Computed values

We ran r²SCAN on Zr6In3C4 in P63/mmc and found that its average volume per atom is 17.3 Å^3/atom. When tetragonal W-Fe-Ir-Rh compound WFeIrRh in I4̄m2 is calculated with HSE06, the average volume per atom is 14.0 Å^3/atom. We ran HSEsol on tetragonal Zr-Zn-Cd-Ga compound Zr₈ZnCdGa₂ in P422 and found that its average volume per atom is 20.3 Å^3/atom. We ran r²SCAN on sternbergite (AgFe₂S₃) and found that its average volume per atom is 20.6 Å^3/atom. In experiments on it, the volume is 20.36 Å³/atom (diffraction).